First-principles data

## hexagonal NaPbF3 [P63, hexagonal]
HSE06 results
calculated smallest direct band-gap energy E_g,dir: 6.13 eV

## HgMn(SeCN)4 [I-4]
r²SCAN results
calculated smallest direct band-gap energy E_g,dir: 2.49 eV

## TlInS2-III [P63/mmc]
HSE06 results
calculated smallest direct band-gap energy E_g,dir: 1.98 eV
observed: TlInS2 (layered, C2/c): smallest direct gap 2.58 eV (10 K, absorption and reflection spectroscopy)

## cubic RbCaF3
HSE06 results
calculated smallest direct band-gap energy E_g,dir: 8.82 eV
observed: band gap 10.8 eV (perovskite, impurity luminescence excitation spectrum)

## monoclinic Na2PtSe2 [C2/m, monoclinic]
HSE06 results
calculated smallest direct band-gap energy E_g,dir: 2.40 eV

## rhombohedral Cs3Au3SbP [R3m, rhombohedral]
HSE06 results
calculated smallest direct band-gap energy E_g,dir: 1.83 eV

## tetragonal Hf(AsO4)Cl [P4/nmm, tetragonal]
HSE06 results
calculated smallest direct band-gap energy E_g,dir: 6.13 eV

## rhombohedral CsAc(CO3)2 [R-3m, rhombohedral]
r²SCAN results
calculated smallest direct band-gap energy E_g,dir: 4.72 eV

## monoclinic GaAlGeO5 [C2/c, monoclinic]
HSE06 results
calculated smallest direct band-gap energy E_g,dir: 4.77 eV
mass per unit volume: 4.71 g/cc

## tetragonal RbVF4 [P4/mbm, tetragonal]
r2SCAN+U results
calculated smallest direct band-gap energy E_g,dir: 1.79 eV

## tetragonal CdAl2Te4 [I-42m, tetragonal]
HSE06+D3 results
calculated smallest direct band-gap energy E_g,dir: 2.21 eV
mass per unit volume: 5.28 g/cc
ΔE vs. competing phases: 13 meV atom⁻¹
observed: CdAl2Te4 (defect chalcopyrite or defect stannite): density 5.1 g/cm³ (298 K)

## rhombohedral NaLiSn2Cl6 [R3, rhombohedral]
r²SCAN results
calculated smallest direct band-gap energy E_g,dir: 4.16 eV

## hexagonal La2O3 [P-3m1]
r²SCAN results
calculated smallest direct band-gap energy E_g,dir: 4.35 eV
observed: La2O3 (C-form, Ia-3): optical gap 5.6 eV (film, onset of strong absorption, UV absorption edge)

## orthorhombic Ge4Ir6As4S9 [Cmc21, orthorhombic]
HSE06 results
calculated smallest direct band-gap energy E_g,dir: 2.20 eV

## tetragonal BiAlF6 [P4122, tetragonal]
PBE0 results
calculated smallest direct band-gap energy E_g,dir: 7.18 eV
calculated SOC-corrected band gap: 5.96 eV
mass per unit volume: 3.51 g/cc
ΔE vs. competing phases: 68 meV atom⁻¹

## rhombohedral Na3YI6 [R3, rhombohedral]
HSE06 results
calculated smallest direct band-gap energy E_g,dir: 4.46 eV